Simulation summary

Q: What does r2SCAN meta-GGA give for Al4TiV2 in I4/mmm?
A: The L* (CIELAB colour) is 76, the CIELAB a* (+ red, − green) is 1, the colour coordinate b* is 8 and the chroma (C*_ab) is 8.

Q: What does r2SCAN meta-GGA give for the (40-3) surface of TiO2 in C2/m?
A: The surface energy γ is 0.38 J m⁻².
When TiO2 (rutile, P42/mnm) is measured, the mean surface energy is 2.2 J/m² (surface enthalpy).

Task: estimate the r2SCAN meta-GGA result for Al7Au4Y3 in C2/m.
Answer: G 61.8 GPa, Young's modulus of elasticity 155 GPa, Poisson ratio 0.26, crystal density 7.75 g/cm^3, bulk modulus −V(∂P/∂V) 107 GPa and A_U 0.16

Q: What does r2SCAN meta-GGA give for Al3Sb3Ti10 in P-62m?
A: The electronic density of states at the Fermi level N(E_F) is 0.62 per eV per atom.

Q: What does r2SCAN meta-GGA give for the IrMn3 (112) surface in I4/mmm?
A: The work function φ is 4.25 eV.

Task: estimate the r2SCAN meta-GGA result for TaNi2Ga on GaN(000-1).
Answer: areal energy density of the interface 1.92 J m⁻²

Q: What does DFT-LDA give for cubic perovskite CdTiO3 in Pm-3m?
A: The atomic volume is 11.0 Å³ per atom.
As measured, it has a volume of 10.55 Å³/atom (diffraction).

Task: estimate the vdW-DF2 result for D022 NbAl3 in I4/mmm.
Answer: atomic volume 16.6 Å³ per atom

Q: What does HSE06 hybrid DFT give for GaLa2NiO6 in C2/m?
A: The calculated bandgap is 1.55 eV.

Q: What does HSE06 hybrid DFT give for Ce2N2Se in P-3m1 ((0001) plane strained biaxially by -2%)?
A: The minimum optical phonon frequency ω_min at the Γ point (imaginary modes negative) is 120.0 1/cm.

Task: estimate the r²SCAN+rVV10 result for In2Se5Zn2 in R3m.
Answer: valence-band separation E_v1 − E_v2 0.00 eV

Task: estimate the r²SCAN shifted to the HSE06 gap result for Ba3In4O9 in R32.
Answer: photon energy hν at the 1 per micron onset of direct absorption 3.50 eV, calculated absorption onset relative to the band gap 0.42 eV, photon energy hν at the 10 per micron onset of direct absorption 4.25 eV, linear absorption coefficient (direct transitions, 589 nm) 0.00 per μm and ideal PCE at 0.5 μm absorber thickness (direct transitions only) 1.3 %

Q: What does r2SCAN meta-GGA give for Ca3Pt3Ge in C2/m?
A: The imaginary part of the interband dielectric function at 3 eV is 10 and the imaginary part of the interband dielectric function at 5 eV is 5.4.

Task: estimate the r2SCAN meta-GGA result for Ca3Rh4Sn2 in C2/m.
Answer: 46 component of the elastic stiffness tensor in Voigt notation 3.3 GPa

Q: What does PET-MAD-S 1.6 (machine-learned potential) give for Ni3AgAu2In6 in R-3 (+1.5% biaxial strain in the (0001) plane)?
A: The strain energy per atom is 3.640 meV/atom and the mean biaxial stress (tension positive) is 1.913 GPa.

Q: What does r²SCAN + spin-orbit coupling give for GaGeTe (gallium germanium telluride) in R-3m (remark: The undoped crystal's own electrons and holes change the coefficient by 10 μV/K or more up to 10¹⁸ per cm³ at 600 K and up to 10¹⁹ at 900 K, and the second set's often at heavier doping and lower temperature too. Those values, of which some even have their sign reversed, hang on the gap, and on giving electrons and holes the same relaxation time. r2SCAN usually makes a gap too narrow. HSE06 gives these bands a gap of 0.80 eV)?
A: The σ/τ (undoped, 300 K) is 0.00017 ×10¹⁸ per Ω m s, the σ/τ (undoped, 600 K) is 0.055 ×10¹⁸ per Ω m s and the σ/τ (undoped, 900 K) is 0.48 ×10¹⁸ per Ω m s.

Task: estimate the r2SCAN meta-GGA result for Sc6AlSn2 in P-62m.
Answer: imaginary part of the interband dielectric function at 0.5 eV 27, imaginary part of the interband dielectric function at 0.75 eV 19, imaginary part of the interband dielectric function at 1 eV 13, imaginary part of the interband dielectric function at 1.25 eV 21, imaginary part of the interband dielectric function at 1.5 eV 27 and imaginary part of the interband dielectric function at 2 eV 17

Q: What does r2SCAN meta-GGA give for the O4SnTi (100) surface in Cmmm (terminated by O over TiSnO2)?
A: The surface energy γ is 1.21 J m⁻².

Q: What does r2SCAN meta-GGA give for the CdCu2SnTe4 (213) surface in I-4?
A: The surface energy γ is 0.38 J m⁻².

Q: What does r2SCAN meta-GGA give for Ag2F6Hf in P-62m?
A: The G is 19.3 GPa, the Young's modulus of elasticity is 54.1 GPa, the Poisson ratio is 0.40, the crystal density is 7.57 g/cm^3, the bulk modulus −V(∂P/∂V) is 89.4 GPa and the A_U is 1.2.

Q: What does r2SCAN meta-GGA give for Au3CuSr4 in Pmm2?
A: The electric field gradient V_zz at Cu is -3.50 ×10²¹ V/m², the Cu-site field-gradient asymmetry parameter is 0.95, the magnitude of the Cu quadrupole coupling constant is 18.6 MHz and the position of the highest-frequency peak in the copper NQR spectrum is 10.6 MHz.

Q: What does r²SCAN+rVV10 give for the 121Sb Mössbauer parameters of La4SbSnTe2 in P2/m?
A: The antimony isomer shift referenced to InSb is 1.18 mm/s, the Sb quadrupole coupling constant is -0.95 mm/s, the electric field gradient V_zz at Sb is 2.18 ×10²¹ V/m² and the Sb-site field-gradient asymmetry parameter is 0.55.

Task: estimate the r²SCAN+rVV10 and r²SCAN result for Ba2S4Sn in Ama2.
Answer: highest thickness-shear piezoelectric coupling K² 9.6 %, maximum e_31,f 0.56 C m⁻² and (e_31,f²/ε)_max 3.3 GPa

Task: estimate the r2SCAN meta-GGA result for CGa2Mn2Y2 in C2/m.
Answer: 44 component of the elastic stiffness tensor in Voigt notation 93.0 GPa, 55 component of the elastic stiffness tensor in Voigt notation 70.3 GPa, 66 component of the elastic stiffness tensor in Voigt notation 67.2 GPa, 15 component of the elastic stiffness tensor in Voigt notation 10.2 GPa, 25 component of the elastic stiffness tensor in Voigt notation -6.2 GPa and 35 component of the elastic stiffness tensor in Voigt notation 2.7 GPa